Computed values

Sc$_{4}$O$_{4}$Se$_{3}$ (No. 38) | r²SCAN shifted to the HSE06 gap | direct-transition absorption onset at α = 10 × 10⁴ cm⁻¹ 1.95 eV | η$_{max}$ of an ideal 0.5 μm thick solar cell (direct transitions only) 16.7 %
Ag$_{2}$Zn$_{3}$Al (No. 15) | r2SCAN | electric field gradient V$_{zz}$ at Ag -1.31 ×10²¹ V/m² | asymmetry parameter of the electric field gradient at Ag 0.58 | electric field gradient V$_{zz}$ at Al 0.76 ×10²¹ V/m² | asymmetry parameter of the electric field gradient at Al 0.67 | Al quadrupolar coupling magnitude 2.71 MHz | highest pure quadrupole resonance frequency of aluminum 0.757 MHz
MgTi$_{2}$Rh$_{3}$ (No. 123) | r2SCAN | bulk modulus B$_{0}$ 160 GPa
Zn$_{2}$GaPN$_{4}$ (No. 82), Ga$_{Zn}$, position 2a, x/a = 0, y/b = 0, z/c = 0 | DD-RSH-CAM | (+/0) charge transition level above the VBM 4.42 eV | (+/0) charge transition level below the CBM 0.04 eV
CuC$_{2}$N$_{3}$ (No. 63), ε$_{biax}$ = +2% in the (010) plane | SevenNet-l3i5+D3(BJ) (machine-learned potential) (remark: doubtful: it relaxed to a cell whose proportions differ from the given one's by over 8%) | atomic volume 12.7 A^3/atom
Ca2V3O8 (C2/m), neutral Ca vacancy, Ca-rich | r²SCAN+U | ΔM$_{tot}$ -2 Bohr magnetons
Bi$_{2}$SeS$_{2}$ (No. 62) | HSE06 | calculated smallest valence-to-conduction band separation at the same k-point 1.91 eV
Ca$_{3}$WO$_{6}$(10$\bar{1}$) with an Al(110) overlayer, lattice match 3 | r²SCAN+rVV10 (remark: this method failed a lab check: work of separation) | W$_{sep}$ 1.61 J/m2
C$_{6}$H$_{5}$N$_{2}$Cl (No. 2) | r²SCAN+rVV10 | elastic stiffness constant C$_{45}$ 1.5 GPa | elastic stiffness constant C$_{46}$ -1.4 GPa | elastic stiffness constant C$_{56}$ 0.0 GPa
Cs$_{3}$NaTi$_{2}$Cl$_{9}$ (No. 12) | r²SCAN+U+rVV10 | DOS at E$_{F}$ 0.19 per eV per atom
SrTiH4 (R-3m) | MACE-MPA-0 (machine-learned potential) | ΔE$_{f}$ -0.38 eV/atom
Ba$_{6}$BiSe$_{2}$I$_{3}$ (No. 12) | r²SCAN+rVV10 | DOS at E$_{F}$ 0.37 per eV per atom
Ag$_{2}$BeSiO$_{4}$ (No. 29) | r2SCAN | m$_{e}$* along a 0.43 m0 | effective electron mass in the b direction 0.47 m0 | m$_{e}$*[001] 0.49 m0
CoCu (No. 221) | LDA | density of states within about 0.2 eV of the Fermi energy 0.842 states/eV per atom | mean Fermi speed 3.323 10⁵ m/s | spin polarization ratio near the Fermi energy -65.54 % | largest on-site spin moment 1.453 Bohr magnetons
K$_{2}$NaAlO$_{3}$(010) surface (No. 12) | r2SCAN | surface energy per unit area 0.58 J/m2
D03-ordered Fe$_{3}$Al | MACE-MPA-0 (machine-learned potential) (remark: without LO-TO splitting) | highest optical phonon frequency at Γ 330 1/cm
MgAs$_{2}$ (No. 11) | MACE-MPA-0 (machine-learned potential) | lowest zone-center optical phonon frequency (negative if imaginary) 42.03 1/cm
AgZnPO$_{4}$ (No. 14) | r2SCAN | atomic volume 14.0 A^3/atom [measured: volume = 14.08 Å³/atom (296 K, diffraction)]
Fe$_{6}$TlGe (No. 123) | AM05 | density of states within about 0.2 eV of the Fermi energy 0.676 states/eV per atom | spin polarization ratio near the Fermi energy -42.28 % | largest on-site spin moment 2.446 Bohr magnetons
SrCuZn2F8 (Cmmm) | r2SCAN | m$_{e}$* (DOS) 22 m0 | effective density of states for electrons at T = 300 K 2.5e+21 cm⁻³ | energy offset of the next same-spin conduction band 2.19 eV | energy separation to the opposite-spin conduction band minimum 2.18 eV | m$_{h}$* 4.2 m0 | density of states effective mass of holes 7.2 m0
AgPbOBr (No. 129) | r²SCAN+rVV10 | volumetric mass density 6.46 g/cm^3
Sr3ScP3 (Pnma) | r²SCAN+rVV10 | average atomic basin volume of strontium from Bader analysis 20.3 Å³ | average atomic basin volume of scandium from Bader analysis 12.4 Å³ | average atomic basin volume of phosphorus from Bader analysis 40.1 Å³
SrLa$_{2}$Cu$_{6}$ (No. 191) | r2SCAN | bulk modulus B$_{0}$ 64 GPa
BiMg$_{2}$O$_{2}$(PO$_{4}$) (No. 62), Mg$_{Bi}$ | r²SCAN with HSE06 band edges | (0/−) charge transition level above the VBM 1.52 eV | (0/−) charge transition level below the CBM 3.57 eV